Calculations on ilmenite-type NaNbO3 (space group R-3) (-2% biaxial strain in the (0001) plane) with SevenNet-l3i5 (machine-learned potential) yield a volume of 13.1 Å³/atom. In the lab, unstrained NaNbO3 (R-3) shows a volume of 12.83 Å³/atom (diffraction).
Calculations on Cd2H2NiO4 (space group R-3m) with HSE06 yield a volume of 10.4 Å³/atom.
With r2SCAN+U, we obtain for CoO6PdY2 (space group P2_1/c) a volume of 11.4 Å³/atom.
Calculations on BaPb3SbSe2Br (space group Immm) with r2SCAN yield a volume of 33.9 Å³/atom.
Calculations on Zr4B2SnGe (space group P-6m2) with PET-MAD-S 1.6 (machine-learned potential) yield a volume of 18.6 Å³/atom.
With r2SCAN, we obtain for Au3In4K (space group C2/m) a volume of 24.1 Å³/atom.
Calculations on stannite Cu2CdSiTe4 (space group I-42m) (-4.5% biaxial strain in the (100) plane) with r2SCAN yield a volume of 26.9 Å³/atom.
Calculations on Heusler Cu2InSc (space group Fm-3m) with rSCAN yield a volume of 16.1 Å³/atom. As measured, it has a volume of 16.09 Å³/atom (diffraction).
With LDA, we obtain for GaGeInTe3 (space group I4mm) (-1% (100) biaxial strain) a volume of 26.2 Å³/atom.
Calculations on Ca2LuGeN (space group P4/mmm) with SevenNet-0 (machine-learned potential) yield a volume of 20.8 Å³/atom.
With r2SCAN+U+rVV10, we obtain for Na2Mn2(C2O4)(SO3)2·2H2O (space group C2/c) a volume of 11.5 Å³/atom. In the lab, it shows a volume of 11.71 Å³/atom (296 K, diffraction).
Calculations on CdHgPb2S3Se (space group R3m) (2:2 superlattice) with HSE06 yield a volume of 24.1 Å³/atom.
Calculations on FeLa2S4 (space group P-1) with r2SCAN+rVV10 yield a volume of 23.8 Å³/atom.
Calculations on Ta3Mn7FeAl (space group P3m1) with r2SCAN yield a volume of 13.6 Å³/atom.
With r2SCAN, we obtain for AcInSe2 (space group P21/m) a volume of 29.0 Å³/atom.
With r2SCAN, we obtain for Al2O12Se3 (space group Pbcn) a volume of 12.7 Å³/atom.
Calculations on filled skutterudite P12Ru4Tb with r2SCAN yield a volume of 15.3 Å³/atom.
With PBEsol, we obtain for CuPTe3 (space group P42/mnm) (-2.25% biaxial strain in the (001) plane) a volume of 25.9 Å³/atom.
With r2SCAN, we obtain for BaMg2O3 (space group Immm) a volume of 13.2 Å³/atom.
Calculations on Cs2Cu2Te4Zr (space group P2) (C222 site ordering, fraction of unlike pairs = 50%) with PET-OMAD-S (machine-learned potential) yield a volume of 32.7 Å³/atom.
Calculations on AlCo2Ir2V2Zn (space group P-4m2) with r2SCAN yield a volume of 12.9 Å³/atom.
With r2SCAN, we obtain for Mg2S3TeZn2 (space group P3m1) (at a pressure of 2 GPa) a volume of 22.7 Å³/atom.
Calculations on BCdCl2CsO3Zn (space group R3) (at a pressure of 1.5 GPa) with PET-OMat-S+D3(BJ) (machine-learned potential) yield a volume of 23.3 Å³/atom.
With r2SCAN, we obtain for Fe3NiPt4 (space group Pmma) a volume of 13.7 Å³/atom.
With r2SCAN, we obtain for Al11MnSr (space group C2/m) a volume of 17.5 Å³/atom.
With r2SCAN+rVV10, we obtain for Cl6NpTl (space group P-31c) a volume of 30.9 Å³/atom.
With PBEsol, we obtain for InAlSe2 (space group C2/m) a volume of 28.3 Å³/atom.
With r2SCAN, we obtain for MgPb3Sn2Se6 (space group P3m1) a volume of 27.3 Å³/atom.
With r2SCAN, we obtain for Y3Si5 (space group Fdd2) a volume of 20.2 Å³/atom.
Calculations on AsBaNi (space group P2_13) with r2SCAN yield a volume of 23.2 Å³/atom.
With r2SCAN, we obtain for CaCuSSe2Tm (space group Cmcm) a volume of 21.6 Å³/atom.
With r2SCAN, we obtain for Ho3Tl5 (space group Cmcm) a volume of 26.1 Å³/atom.